First-principles data

With r2SCAN+U+rVV10, we obtain for K2Cu2MnBr6 [C2/m] a V/N of 28.3 A^3/atom.
Calculations on monoclinic In2AlSe2O2 [C2/m] with PBEsol yield a V/N of 17.0 A^3/atom.
Calculations on Sn4S7O [R3m] with PBEsol yield a V/N of 22.0 A^3/atom.
Calculations on Ti4C2SnPb [P2/m] with HSE06 yield a V/N of 15.2 A^3/atom.
With r2SCAN-L, we obtain for cubic GaFe4Co8Si3 [Pm-3m] a V/N of 11.1 A^3/atom.
Calculations on trigonal Ca2SrP2 [P-3m1] with HSE06 yield a V/N of 28.6 A^3/atom.
Calculations on MoS [Cm] with r2SCAN+rVV10 yield a V/N of 17.1 A^3/atom.
With r²SCAN, we obtain for hexagonal Ag2Ti [P6/mmm] a V/N of 16.9 A^3/atom.
Calculations on monoclinic Mo5SnO8 [P2_1/c] with r²SCAN yield a V/N of 11.7 A^3/atom.
Calculations on MnAl2Ge [Cmcm] with r²SCAN yield a V/N of 14.9 A^3/atom.
With SOGGA, we obtain for rock-salt CoO [Fm-3m] (remark: not the ground state) a V/N of 8.9 A^3/atom. In experiments on it, the volume is 9.68 Å³/atom (diffraction).
Calculations on hexagonal Ni2Sc6Ge [P-62m] with r²SCAN yield a V/N of 19.6 A^3/atom.